Benchmark for orthorhombic YAlO3

Thermal expansion at 300 K
- calculated, r2SCAN: 7.1 10⁻⁶/K
- calculated, a learned potential, quasi-harmonic to first order, on a structure that the potential relaxed and DFT didn't: 6.5 10⁻⁶/K
- calculated, r²SCAN, quasi-harmonic to first order: 6.9 10⁻⁶/K
- expt.: 9 10⁻⁶/K (perovskite, single crystal)

Bulk modulus
- calculated, r²SCAN+D4: 213 GPa
- calculated, rVV10: 190 GPa
- calculated, PET-OMAD, Reuss's bound at 300 K, on a structure that the potential relaxed and DFT didn't: 190 GPa
- calculated, PBE: 190 GPa
- calculated, RPBE: 178 GPa
- calculated, LAK: 207 GPa
- calculated, PBEsol: 203 GPa
- calculated, LDA: 217 GPa
- calculated, HSE06: 210 GPa
- calculated, r²SCAN+D3: 214 GPa
- calculated, r2SCAN: 210 GPa
- calculated, SCAN: 212 GPa
- calculated, revPBE: 181 GPa
- calculated, PBE0: 210 GPa
- expt.: 200.4 GPa
- expt.: 192 GPa

Longitudinal speed of sound
- calculated, SevenNet-0 (machine-learned potential): 7.82 km/s
- calculated, PBEsol: 8.195 km/s
- calculated, HSE06: 8.376 km/s
- calculated, r2SCAN: 8.39 km/s
- expt.: 8.12 km/s (perovskite structure, polycrystal)
- expt.: 8.127 km/s (isotropic value from measured K)
- expt.: 8.13 km/s (at room temperature, from the elastic moduli and density)

Static dielectric constant
- calculated, RPBE: 19.6
- calculated, PBE+D3: 17.3
- calculated, PBE0: 16.6
- calculated, PBE: 18.17
- calculated, r²SCAN+D3(BJ): 16.34
- calculated, HSE06: 16.6
- calculated, r²SCAN+D3: 16.4
- calculated, revPBE: 19.2
- calculated, HSE06+D3: 15.5
- calculated, LDA: 16.2
- calculated, PBEsol: 17.09
- calculated, r2SCAN: 16.75
- calculated, r²SCANh: 16.3
- calculated, revPBE+D3: 17.1
- expt.: 16 (300 K, at 10 GHz)
- expt.: 15.7 (at microwave frequency)

Transverse speed of sound
- calculated, HSE06: 4.83 km/s
- calculated, r2SCAN: 4.84 km/s
- calculated, SevenNet-0 (machine-learned potential): 4.359 km/s
- calculated, PBEsol: 4.692 km/s
- expt.: 4.57 km/s (perovskite structure, polycrystal)

Electronic dielectric constant
- calculated, HSE06: 3.7
- calculated, HSEsol: 3.73
- calculated, revPBE: 4.11
- calculated, PBE0: 3.69
- calculated, r²SCAN+D3: 3.85
- calculated, BLYP: 4.02
- calculated, B3LYP: 3.67
- calculated, RPBE: 4.11
- calculated, revPBE+D3: 4.1
- calculated, PBE: 4.113
- calculated, r2SCAN: 3.84
- calculated, PBEsol: 4.157
- calculated, PBE+D3: 4.12
- calculated, LDA: 4.13
- expt.: 3.7 (orthorhombic distorted perovskite (Pbnm), single crystal, along c, 300 K, spectroscopic ellipsometry)

Formation energy
- calculated, r²SCAN+rVV10: -3.71 eV/atom
- calculated, HSE06: -3.471 eV/atom
- calculated, PBE: -3.304 eV/atom
- calculated, SevenNet-0 (machine-learned potential): -3.347 eV/atom
- calculated, r²SCAN+U: -3.727 eV/atom
- calculated, vdW-DF3-opt2: -3.591 eV/atom
- calculated, r2SCAN: -3.638 eV/atom
- calculated, r²SCAN+D4: -3.697 eV/atom
- calculated, B3LYP: -3.659 eV/atom
- calculated, optB86b-vdW: -3.567 eV/atom
- calculated, LDA: -3.744 eV/atom
- calculated, PBE0: -3.49 eV/atom
- calculated, PBEsol: -3.428 eV/atom
- calculated, vdW-DF2: -3.659 eV/atom
- expt.: -1813.4 kJ/mol, or -3.7589 eV/atom (formation enthalpy, perovskite, 298 K)

Lattice thermal conductivity at 300 K
- calculated, Boltzmann equation in r²SCAN: 11.3 W/(m K)
- calculated, Boltzmann equation in the hybrid HSE06: 10.9 W/(m K)
- calculated, Boltzmann equation in r²SCAN+rVV10: 12 W/(m K)
- calculated, Boltzmann equation in PET-MAD, on a structure that the potential relaxed and DFT didn't, by the Boltzmann equation in a learned potential: 10.01 W/(m K)
- calculated, r2SCAN: 11 W/(m K)
- calculated, Boltzmann equation in the hybrid HSE06, by the Boltzmann equation in HSE06: 10.95 W/(m K)
- expt.: 11 W/(m K) (thermal conductivity, orthorhombic, single crystal, 300 K, undoped)

Density
- calculated, PBEsol: 5.37 g/cm³
- calculated, SCAN: 5.37 g/cm³
- calculated, r2SCAN: 5.35 g/cm³
- calculated, r²SCANh: 5.38 g/cm³
- calculated, HSE06: 5.37 g/cm³
- calculated, PBE0: 5.37 g/cm³
- calculated, r²SCAN+rVV10: 5.39 g/cm³
- calculated, LDA: 5.53 g/cm³
- calculated, r²SCAN+U: 5.35 g/cm³
- calculated, r²SCAN0: 5.44 g/cm³
- calculated, PBE: 5.21 g/cm³
- expt.: 5.35 g/cm³ (perovskite, from unit-cell volume)
- expt.: 5.37 g/cm³ (298 K, Ce-activated)

Heat capacity at 300 K
- calculated, r²SCAN, quasi-harmonic to first order, at constant pressure, with the electrons' part, if any: 91.5 J/(K mol YAlO3)
- calculated, a learned potential, quasi-harmonic to first order, at constant pressure, on a structure that the potential relaxed and DFT didn't: 90.5 J/(K mol YAlO3)
- calculated, a learned potential, quasi-harmonic to first order, at constant pressure, without any electrons' part, on a structure that the potential relaxed and DFT didn't: 90.5 J/(K mol YAlO3)
- calculated, r2SCAN: 91.5 J/(K mol YAlO3)
- expt.: 91.3 J/(mol K) (heat capacity, 298 K, quoted from Aggarwal et al.)